Computed values

HSE06 hybrid DFT predicts that CuGaSeTe(011) surface [I2$_1$2$_1$2$_1$] (terminated by Cu over Te, from the bulk band edges) has a surface ionization potential of 5.26 eV.
r²SCAN+rVV10 predicts that O$_2$Zr(101) surface [P4$_2$/nmc] has a surface ionization potential of 7.27 eV.
revTPSS predicts that a free-standing 2D crystal of PtS$_2$ has an ionization potential of 6.38 eV.
HSE06 hybrid DFT gives FeIrO$_6$Zn(0001) surface [P$\bar{3}$1c] (terminated by Zn over 3 O, from the bulk band edges) a surface ionization potential of 5.46 eV.
HSE06 hybrid DFT gives H$_2$O$_2$PRb(100) surface [Pnma] (terminated by H over RbPO$_2$, from the bulk band edges) a surface ionization potential of 6.84 eV.
r²SCAN+rVV10 gives anti-bixbyite Mg$_3$N$_2$(111) surface a surface ionization potential of 3.56 eV.
r2SCAN meta-GGA gives the (001) surface of Na3AlS3 [P21/c] (ending in S over Na, from the bulk band edges) a surface ionization potential of 5.33 eV.
mBEEF predicts that SeSn(110) surface [I4/mmm] (film thickness 12.1 Å) has a surface ionization potential of 4.40 eV. Experimentally, SeSn (orthorhombic (GeS-type, Pnma)) has a surface ionisation energy of 4.92 eV ((100) face, XPS secondary cut-off).